Simulation summary

According to r2SCAN+U, FeTi3V2(PO4)6 (R3) has a saturation magnetic polarisation Js of 0.26 T.
According to r2SCAN+U, Sr₂MnTiO₆ (No. 225) has a saturation magnetic polarisation Js of 0.00 T.
According to r²SCAN, ScHfCu₄ (No. 123) has a saturation magnetic polarisation Js of 0.034 T and a spin polarization P at the Fermi energy of 13 %.
At the r²SCAN level, RbMnBeAs₂ (No. 119) shows a saturation magnetic polarisation Js of 0.41 T and a spin polarization P at the Fermi energy of 100 %.
According to r2SCAN+U+rVV10, MnBr₄ (No. 13) has a saturation magnetic polarisation Js of 0.26 T and a spin polarization P at the Fermi energy of 100 %.
At the r²SCAN level, Eu₂GeRuO₈ (No. 1) shows a saturation magnetic polarisation Js of 1.08 T.
At the r²SCAN level, Y₂Nb₂Ge₂C (No. 139) shows a saturation magnetic polarisation Js of 0.025 T and a spin polarization P at the Fermi energy of -6 %.
At the r2SCAN+rVV10 level, Au₂RuCl₆ (No. 15) shows a saturation magnetic polarisation Js of 0.10 T and a spin polarization P at the Fermi energy of -53 %.
According to r²SCAN, CoNi₉Ge₂ (No. 123) has a saturation magnetic polarisation Js of 0.47 T and a spin polarization P at the Fermi energy of -67 %.
At the r²SCAN level, CaCe2S2F4 (I4/mmm) shows a saturation magnetic polarisation Js of 0.15 T.
According to r2SCAN+rVV10, Ba₈Rh₂N (No. 12) has a saturation magnetic polarisation Js of 0.015 T and a spin polarization P at the Fermi energy of -1 %.
According to r²SCAN, Cr₂NiPt₅ (No. 55) has a saturation magnetic polarisation Js of 0.48 T and a spin polarization P at the Fermi energy of 69 %.
According to r2SCAN+rVV10, Ag₃NpI₈ (No. 166) has a saturation magnetic polarisation Js of 0.055 T.
At the r²SCAN level, CrNiRh₂ (No. 123) shows a saturation magnetic polarisation Js of 0.17 T and a spin polarization P at the Fermi energy of 55 %.
According to r2SCAN+U+rVV10, RbNiCoCl₆ (No. 149) has a saturation magnetic polarisation Js of 0.10 T.
According to r²SCAN, layered perovskite Na₂Eu₂Ti₃O₁₀ has a saturation magnetic polarisation Js of 0.68 T and a spin polarization P at the Fermi energy of 100 %.
According to r2SCAN+U, LiWF₆ (No. 2) has a saturation magnetic polarisation Js of 0.11 T.
According to r²SCAN, BaLaIrO₆ (No. 149) has a saturation magnetic polarisation Js of 0.15 T and a spin polarization P at the Fermi energy of 100 %.
According to r2SCAN+U, Cs₂VO(P₂O₇) (No. 62) has a saturation magnetic polarisation Js of 0.050 T.
According to r²SCAN, Fe2TiGa (Fm-3m) has a saturation magnetic polarisation Js of 0.81 T and a spin polarization P at the Fermi energy of -67 %.
At the r2SCAN+U level, Ni₂CoFe₃(PO₄)₆ (No. 146) shows a saturation magnetic polarisation Js of 0.60 T and a spin polarization P at the Fermi energy of 39 %.
According to r²SCAN, Sr₂PtInO₆ (No. 225) has a saturation magnetic polarisation Js of 0.087 T and a spin polarization P at the Fermi energy of -64 %.
In experiments on LaCo2As2 (I4/mmm), the saturation moment per atom is 0.2 μB (single crystal, 2 K, magnetization against field). According to r²SCAN, LaCo2As2 (P4/nmm) has a saturation magnetic polarisation Js of 0.14 T and a spin polarization P at the Fermi energy of -5 %.
At the r2SCAN+rVV10 level, C₂₂H₃₀CoN₁₂O₈ (No. 2) shows a saturation magnetic polarisation Js of 0.054 T.
At the r²SCAN level, Na₅AmTaP₄ (No. 9) shows a saturation magnetic polarisation Js of 0.30 T.
At the r²SCAN level, V₁₃Fe₂ (No. 2) shows a saturation magnetic polarisation Js of 0.14 T and a spin polarization P at the Fermi energy of -20 %.
According to r²SCAN, Y₂Mn₃FeGe₄ (No. 115) has a saturation magnetic polarisation Js of 0.37 T and a spin polarization P at the Fermi energy of 12 %.
According to r2SCAN+U, Tl₃PuCl₆ (No. 14) has a saturation magnetic polarisation Js of 0.18 T.
According to r2SCAN+U, MnSbO₄ (No. 8) has a saturation magnetic polarisation Js of 0.63 T and a spin polarization P at the Fermi energy of 100 %.
According to r2SCAN+rVV10, Na3Ca2EuBiSb2 (Amm2) has a saturation magnetic polarisation Js of 0.31 T.
According to r²SCAN, Ba₄LaPd₃O₁₂ (No. 12) has a saturation magnetic polarisation Js of 0.038 T and a spin polarization P at the Fermi energy of -79 %.
According to r2SCAN+rVV10, La4GaBiO (Cmcm) has a saturation magnetic polarisation Js of 0.085 T and a spin polarization P at the Fermi energy of 33 %.